crystal & space group & theory & cell volume per atom [Å³ per atom] & measured \\
\hline
Ba3Si2P4 & C2/c & r2SCAN+rVV10 & 27 & - \\
W2Ge & P4/mmm & r2SCAN & 15 & - \\
YFe2SiP & I4mm & r2SCAN & 15 & - \\
Dy2Ti3Si4 & P41212 & r2SCAN & 18 & volume = 17.33 Å³/atom (diffraction) \\
Mg2Rh5Si2As & P4/mbm & r2SCAN & 15 & - \\
Cu2HgSnS2Te2 & Fmm2 & r2SCAN & 26 & - \\
Cd5ZnTeS3Se2 & Cm & PBEsol & 26 & - \\
Pb4F4I3Br & I4mm & r2SCAN+rVV10+SOC & 25 & - \\